Computed values

According to r2SCAN+rVV10, Ga₂Se₃TeZn (P1) has an effective hole mass 3° away from the [111̄] direction of 0.19 m_0, an effective hole mass 8° away from the [111] direction of 1.4 m_0 and an effective hole mass 3° away from the [11̄0] direction of 3.3 m_0.
At the r2SCAN+D3(BJ) level, C₅H₄N₂O₃S₂ (P1̄) (1 GPa) shows a hole effective mass (harmonic mean over directions) of 1.693 m_0.
According to r2SCAN+rVV10, Ca3AsCl3 (Pm-3m) has a Ca root mean square displacement (1D RMSD) at 298 K of 0.104 Å, an As root mean square displacement (1D RMSD) at 298 K of 0.083 Å and a Cl root mean square displacement (1D RMSD) at 298 K of 0.146 Å.
According to DFT-r2SCAN, the F-Mg pair (F_O–Mg_Ti) in anatase (O₂Ti) (remark: the host may rearrange around F_O–Mg_Ti(+1)) has a (+1/-1) defect level above the top of the valence band of 0.22 eV.
At the DFT-r2SCAN level, MnFeAl2 (Cmmm) shows a free-carrier plasma energy without interband screening of 3.12 eV, a smallest eigenvalue of the unscreened plasma frequency tensor of 2.86 eV, a lowest-energy plasmon of 17.55 eV, a solar absorptance αs (opaque) of 45 %, a visible light transmission (VLT) through a 10 nm film of 21 % and a hyperbolic window width of 0.00 eV.
According to DFT-HSE06, the Ga-Sc pair (Ga_Hf–Sc_Hf) in ordered Hf₀.₅Zr₀.₅O₂ (Pc) (ordered alloy structure) (remark: the host may rearrange around Ga_Hf–Sc_Hf(+1); a lower state of Ga_Hf–Sc_Hf(+1) may be missing) has a magnetic moment (q = +1) of 1 μ_B.
At the DFT-r2SCAN level, As₄CuNi₃Sr₂ (P4̄m2) shows an electronic density of states at the Fermi level N(EF) of 0.44 per eV per atom.
At the r2SCAN with HSE06 band edges level, a Mg vacancy in AsCaFMgO₄ (C2/c) (at the defect's most favorable μ limit) shows a charge-state +4 formation energy (EF at the VB maximum) of 3.03 eV, a charge-state +3 formation energy (EF at the VB maximum) of 2.61 eV, a charge-state +2 formation energy (EF at the VB maximum) of 2.49 eV, a charge-state +1 formation energy (EF at the VB maximum) of 3.94 eV, a charge-state 0 formation energy (EF at the VB maximum) of 5.46 eV and a charge-state -1 formation energy (EF at the VB maximum) of 6.46 eV.
According to r2SCAN with spin–orbit coupling, Ba2ZnZrS5 (Cmc21) (remark: The undoped crystal's own electrons and holes change the coefficient by 10 μV/K or more up to 10¹⁸ per cm³ at 900 K, and the second set's often at heavier doping and lower temperature too. Those values hang on the gap, and on giving electrons and holes the same relaxation time. r2SCAN usually makes a gap too narrow. HSE06 gives these bands a gap of 1.78 eV) has a ratio of electrical conductivity to relaxation time at 600 K without doping of 4.7e-05 ×10¹⁸ per Ω m s and a ratio of electrical conductivity to relaxation time at 900 K without doping of 0.0047 ×10¹⁸ per Ω m s.
At the DFT-r2SCAN level, CsLi2N (P1) shows an E_form of -0.2 eV atom⁻¹.
At the G0W0 and the Bethe-Salpeter equation, for the lowest exciton, which may be dark or indirect level, rhombohedral Br₆Cs₄Pb (lattice parameters and atomic positions from r2SCAN+rVV10) shows a calculated optical energy gap of 5.04 eV. Measurements on it find an optical gap of 3.94 eV (single crystal, 295 K, optical absorption).
According to DFT-r2SCAN, Zr3TaWN3 (P4/nmm) has an E_form of -1.4 eV atom⁻¹.
At the r2SCAN shifted to the HSE06 gap level, Cl₂Cu₃O₄Sr₂ (I4/mmm) shows a refractive index perpendicular to the c axis at 589 nm of 2.21 and an index of refraction along c at a wavelength of 589 nm of 1.73.
According to r2SCAN+rVV10 with HSE06 band edges, an O-for-P substitution in ordered CdSnSb₀.₅P₁.₅ (C2) (2b site (0, 0.77, 0.5), under growth conditions most favorable to the defect) (remark: further charges may be stable) has a charge-state +1 formation energy (EF at the VB maximum) of 1.31 eV, a charge-state 0 formation energy (EF at the VB maximum) of 1.83 eV and a charge-state -1 formation energy (EF at the VB maximum) of 2.22 eV.
At the DFT-r2SCAN level, Ba₂CuO₄ (I4/mmm) shows a CIE 1976 lightness of 69, an a* (CIELAB colour) of 2, a CIELAB b* of -2 and a C* (CIELAB color) of 3.
According to r2SCAN with HSE06 band edges, interstitial O in Sr2SnO4 (Cmce) (remark: further charges may be stable) has a ZPL for capture of a valence-band hole (initial charge state -2) of 2.84 eV, a reorganization energy for hole capture by the q = -2 defect of 1.22 eV, an avg. phonon energy (h⁺ capture at q = -2) of 33 meV, a lower bound on the electron–phonon coupling strength (Huang–Rhys S) for hole capture at defect charge -2 of 37.0, a classical NMP hole-capture barrier (initial charge state -2) of 0.54 eV and an Eem (radiative h⁺ capture, initial charge -2) of 1.62 eV.
According to DFT-HSE06, an Ag-for-Pd substitution (site 1 of 4) in Pd₉PtZn₂ (P4/mmm) (site fraction 1/36) has a density of electronic states g(E) within roughly 0.4 eV on either side of the Fermi level of 0.723 states/eV per atom.
At the r2SCAN+rVV10 level, single-layer PtSe₂ in contact with CuZn (110) shows a work of adhesion W_adh for rigid separation of 0.873 J/m2, an interfacial separation d_int of 2.412 Å, a contact work function of 4.795 eV and a change in E_vac after adding the 2D layer of 0.065 eV.
At the DFT-r2SCAN level, BiInO₆W (P3̄1c) shows a bulk-to-shear modulus ratio of 2.35, a longitudinal sound velocity of 5.14 km s⁻¹, a transverse acoustic velocity of 2.68 km s⁻¹, a Debye sound velocity vD of 3.00 km s⁻¹, a TD of 374 K and a theoretical minimum κL of 1.0 W m⁻¹ K⁻¹.
At the DFT-r2SCAN level, Tl2BiW3O12 (R-3m) shows an average Tl Bader charge of 0.86 e, an average Bi Bader charge of 2.29 e, an average W Bader charge of 3.18 e and an average O Bader charge of -1.13 e.
At the DFT-r2SCAN level, BaNdInO4 (P21/c) (remark: 4f levels left out) shows an E above hull of 0.0 meV atom⁻¹ and a volumetric mass density of 6.83 g/cm³.
At the r2SCAN with spin–orbit coupling level, hole transport in C₁₀H₂₆IKN₂O₆ (P1̄) (remark: The holes are so heavy that they may hop rather than move in bands, which the calculation assumes) shows a (S²σ/τ)_max at T = 300 K of 2.2 ×10¹⁰ W/(m K² s), a (S²σ/τ)_max at T = 600 K of 1.7 ×10¹⁰ W/(m K² s) and a (S²σ/τ)_max at T = 900 K of 1.3 ×10¹⁰ W/(m K² s).
According to r2SCAN+rVV10, Cd₂Cl₉Rb₃Sr (P3̄m1) has an EFG tensor eigenvalue Vzz for Sr of -1.97 ×10²¹ V/m², an EFG asymmetry parameter η at the Sr site of 0.00, an absolute value of the nuclear quadrupole coupling constant of strontium of 14.5 MHz, a Sr NQR frequency ν_NQR (highest line) of 2.42 MHz, an EFG tensor eigenvalue Vzz for Cd of 0.34 ×10²¹ V/m² and an EFG asymmetry parameter η at the Cd site of 0.00.
According to r2SCAN+D3(BJ)-ATM, AgC₄InN₄ (P4̄3m) has an electron effective mass m* of 2.56 m_0.
At the r2SCAN with spin–orbit coupling level, H₃Sc (Fm3̄m) (remark: The undoped crystal's own electrons and holes change the coefficient by 10 μV/K or more up to 10²¹ per cm³ at 300 K, up to 10²¹ at 600 K and up to 10²¹ at 900 K, and the second set's often at heavier doping and lower temperature too. Those values, of which some even have their sign reversed, hang on the overlap, and on giving electrons and holes the same relaxation time. r2SCAN can close a real gap. HSE06 gives these bands no gap) shows a thermopower of the undoped material at 300 K assuming DOS-proportional scattering of 69 μV/K, a thermopower of the undoped material at 600 K assuming DOS-proportional scattering of 127 μV/K and a thermopower of the undoped material at 900 K assuming DOS-proportional scattering of 128 μV/K.
At the DFT-r2SCAN level, the (101) surface of V8Co (I4/mmm) shows a work function Φ of 3.7 eV.
At the DFT-PBEsol level, Ba4Pd8As4Bi3Sb (Amm2) (remark: doubtful: it relaxed to a cell whose proportions differ from the given one's by over 8%) shows a volume of 23 A^3/atom.
According to r2SCAN+rVV10, a film of Fm3̄m Ir (111) on F4̄3m GaAs (111)B, coincidence cell 2 (remark: this method failed a lab check: work of separation) has a work of separation per unit area of 2.69 J/m2.
According to PET-OMAD-S (machine-learned potential), CrB-type GeY ((001)-plane biaxial strain: +1.6%, cell clamped out of plane) has a lowest zone-center optical phonon frequency (negative if imaginary) of 100.5 cm⁻¹.
At the rVV10 level, S₅SbScSn₂ (R3m) shows a lowest zone-center optical phonon frequency (negative if imaginary) of 25.46 cm⁻¹.
According to SevenNet-0 (machine-learned potential), zinc-blende FeN (F4̄3m) has a polycrystalline longitudinal elastic wave velocity vl of 6.798 km s⁻¹, a polycrystalline transverse sound velocity of 2.092 km s⁻¹ and a Debye temperature (elastic) of 335.4 K.
At the PBEsol+DMFT at 600 K with a fixed double counting, paramagnetic level, CGa₂Ti₆ (P3̄m1) (double counting: fixed, bands: pbesol, kelvin: 600) shows a DMFT gap in the paramagnetic phase of 0.0 eV, a mass enhancement m*/m from DFT+DMFT of 1.28, a DMFT electronic specific heat coefficient per formula unit of 34.9 mJ/(mol K²), a long-lived local magnetic moment (DMFT) of 0.24 μ_B and a DMFT local moment μ_loc (instantaneous) of 1.637 μ_B.